Computed values

crystal; space group; case; functional; remark; result; experiment
cubic Laves phase Al2Lu; No. 227; -; PBEsol; -; "ν (Hill average) 0.197; speed of sound (longitudinal, polycrystalline) 5.155 km/s; S-wave velocity of the polycrystalline material 3.168 km/s; Debye temperature from elastic wave velocities 391.0 K"; Debye temperature 269 K (MgCu2 type, from Bloch-Grüneisen fit to resistivity, Bloch-Grüneisen resistivity fit)
MnSr2O3F; No. 129; -; r2SCAN+U; -; "density 5.11 g/cc; decomposition energy ΔE_d (compound minus competing phases) 26 meV atom⁻¹"; -
PtBaP; No. 198; face: (1 1 0); r2SCAN; -; "surface energy of the most stable (110) termination 0.70 J m-2; (110) work function for the energetically most favorable termination 1.85 eV"; -
ZnLa2SiO6; No. 148; -; r2SCAN; -; net magnetization 0.00 μ_B/atom; -
NaAg3F4; Pm-3m; -; HSE06; -; computed direct gap E_g^dir 3.07 eV; -
ZnTe; No. 186; neutral zinc vacancy defect (site 2 of 2), supercell of 32 atoms; RPBE+D3; doubtful; "net spin magnetization integrated over the cell 0.202 Bohr magnetons; max. atomic spin moment m_s 0.025 Bohr magnetons"; -
FeKO3; No. 214; -; r2SCAN+U; -; "density 3.88 g/cc; decomposition energy ΔE_d (compound minus competing phases) 199 meV atom⁻¹"; -
ZrAu2Zn; Fm-3m; -; PBE; -; "density 12.57 g/cc; decomposition energy ΔE_d (compound minus competing phases) -15 meV atom⁻¹; cohesive energy E_c 3.84 eV per atom; DOS(E_F) 0.41 per eV per atom"; -
AlMg2LuSe5; No. 164; -; r2SCAN; -; net magnetization 0.00 μ_B/atom; -
ordered Ba0.5Sr0.5ZrO3; No. 44; compare: mixture; PBE against the same mixture; -; PBE energy relative to the mixture of competing phases 11 meV atom⁻¹; -
alpha-GeTe; R3m; +1% biaxial strain in the (0001) plane; PBEsol; -; "C33 55.67 GPa; C44 33.78 GPa; ΔE vs. the undeformed cell 1.605 meV atom⁻¹; average in-plane stress (tensile positive) 0.972 GPa; ν (Hill average) 0.211; speed of sound (longitudinal, polycrystalline) 3.625 km/s"; unstrained GeTe (R3m): Poisson's ratio 0.27 (resonant ultrasound spectroscopy at room temperature), longitudinal speed of sound 2.98 km/s (polycrystal, 300 K, resonant ultrasound)
zinc-blende SiGe; F-43m; at 0.5 GPa; PBEsol; -; hole effective mass m_h* harmonically averaged over directions 0.147 m0; -